PET-OMAD-S (machine-learned potential) gives zinc-blende GaN (F-43m) a Vickers hardness H<sub>V</sub> from an empirical formula of 15.10 GPa, a v<sub>L</sub> (polycrystal) of 7.156 km s⁻¹, a polycrystalline transverse sound velocity of 4.047 km s⁻¹ and a Debye temperature Θ<sub>D</sub> from the average sound velocity of 595.6 K. As measured, it has a Knoop hardness of 17.95 GPa (zincblende). As measured, GaN (P63mc) has a longitudinal speed of sound of 7.799 km/s (single crystal, average of measured single-crystal elastic constants), a transverse speed of sound of 4.444 km/s (single crystal, average of measured single-crystal elastic constants) and a Debye temperature of 600 K (298 K).